{"compound": "RbKBrI", "space_group": "P4/mmm", "system": "-1.6% (110) biaxial strain", "method": "PET-OMat-S+D3(BJ) (machine-learned potential)", "average volume per atom [Å³/atom]": 41.2}
{"compound": "K4(O2)Br3", "space_group": "C2/c", "method": "r²SCAN+rVV10", "depth of the other spin channel's band edge below the valence band maximum [eV]": 0.45, "spin splitting between the conduction band edges [eV]": 2.34}
{"compound": "C7H5NOS", "space_group": "P-1", "method": "r²SCAN+rVV10", "C 2p PDOS per atom integrated over occupied states": 2.7, "centroid of the occupied C 2p PDOS (E_VBM = 0) [eV]": -5.27, "H 1s PDOS per atom integrated over occupied states": 0.7, "centroid of the occupied H 1s PDOS (E_VBM = 0) [eV]": -6.54, "O 2p PDOS per atom integrated over occupied states": 4.7, "centroid of the occupied O 2p PDOS (E_VBM = 0) [eV]": -3.59}
{"compound": "Cs₄Zn₃F₁₀", "space_group": "Cmce", "method": "r2SCAN", "centroid of the Cs-projected phonon DOS [1/cm]": 66, "centroid of the Zn-projected phonon DOS [1/cm]": 187, "centroid of the F-projected phonon DOS [1/cm]": 237}
{"compound": "Ca2OTe", "space_group": "P4/nmm", "system": "holes", "method": "HSE06+SOC", "thermopower at 600 K for a doping level of 1e+18 cm⁻³ [μV/K]": 604, "thermopower at 600 K for a doping level of 1e+19 cm⁻³ [μV/K]": 406, "thermopower at 600 K for a doping level of 1e+20 cm⁻³ [μV/K]": 215, "thermopower at 600 K for a doping level of 1e+21 cm⁻³ [μV/K]": 68}
{"compound": "ZrI₃", "space_group": "Pmmn", "expt.": "a = 6.679, b = 12.594, c = 7.292 Å (293 K, diffraction, on the paper's own axes)", "method": "revTPSS", "remark": "it relaxed far from the starting structure", "cell length a [Å]": 6.632, "unit cell dimension b [Å]": 15.611, "lattice parameter c [Å]": 9.054}
{"compound": "Hf4P", "space_group": "Pm-3m", "method": "WC", "electronic density of states near the Fermi level (within about 0.2 eV) [states/eV per atom]": 1.050}
{"compound": "K₃NaTh₂O₆", "space_group": "C2/c", "method": "r2SCAN", "energy above the ground-state hull [meV atom⁻¹]": 3, "cohesion energy [eV atom⁻¹]": 5.53, "mass density [g/cm³]": 5.45, "formation energy per atom including spin-orbit coupling [eV atom⁻¹]": -2.817}